First-principles data

Within r²SCAN, Ca2RhPt4Ge3 in #115 is found to have a DOS at EF of 0.53 per eV per atom.

Sc5Ni4Au in #123 was studied in r²SCAN, where its worst-axis ρ0λ equals 8.47 ×10⁻¹⁶ Ω m².

Within r²SCAN+rVV10, BiSb in #51 is found to have a dNN(Sb–Sb) of 2.90 Å and a dNN(Bi–Bi) of 3.02 Å.

Within r²SCAN+rVV10, a-Al2O3–HfO2 (69.5 mol% Al2O3, 30.5 mol% HfO2) (remark: a learned potential made the glass; this method failed its lab check; its conductivities tend to be low) is found to have an AF thermal conductivity at 600 K of 1.49 W/m·K.

H(i) in chalcopyrite Ga0.5Al0.5N (in the growth that favours it most) was studied in r²SCAN with HSE06 band edges, where its charge-state +1 formation energy (EF at the VB maximum) equals -0.12 eV and its charge-state -1 formation energy (EF at the VB maximum) equals 5.76 eV.

Within r²SCAN, Ni4Pd13Sn3 in #99 is found to have a volume per atom of 14.7 Å³/atom.

MnFeSi in P3m1 was studied in r²SCAN, where its mass density equals 7.22 g/cm3, its signed distance to the hull of all other phases (positive above) equals 135 meV per atom, its atomization energy per atom equals 4.40 eV per atom and its density of states at the Fermi energy equals 0.32 per eV per atom.

Within r²SCAN+rVV10, Fr2LiBiI6 in #225 is found to have an electron effective mass m* of 0.39 m_0.

Cu3Co4ZrO12 in Im-3 was studied in r²SCAN+U, where its shear modulus equals 124 GPa, its Young modulus equals 319 GPa, its Poisson's ratio (μ) equals 0.29, its mass density equals 6.66 g/cm3, its hydrostatic bulk modulus equals 248 GPa and its universal anisotropy factor AU equals 0.02.

a solid solution of antimony in copper at a temperature of 600 K was studied in r²SCAN, where its GB segregation free energy equals -0.717 eV, its E_seg,min equals -1.09 eV and its solute relaxation volume equals 11.6 Å3.

TaSn3Se8 in P2/m was studied in rVV10, where its DOS within ~0.4 eV of EF equals 0.292 states/eV per atom, its G_VRH equals 17.52 GPa, its VRH-averaged elastic modulus E equals 44.92 GPa and its Hill-averaged Poisson ratio equals 0.282.

Within r²SCAN+U, FeSO3 in #62 is found to have a volume per atom of 11.3 Å³/atom. As measured, FeSO3 (R-3) has a volume of 12.26 Å³/atom (diffraction).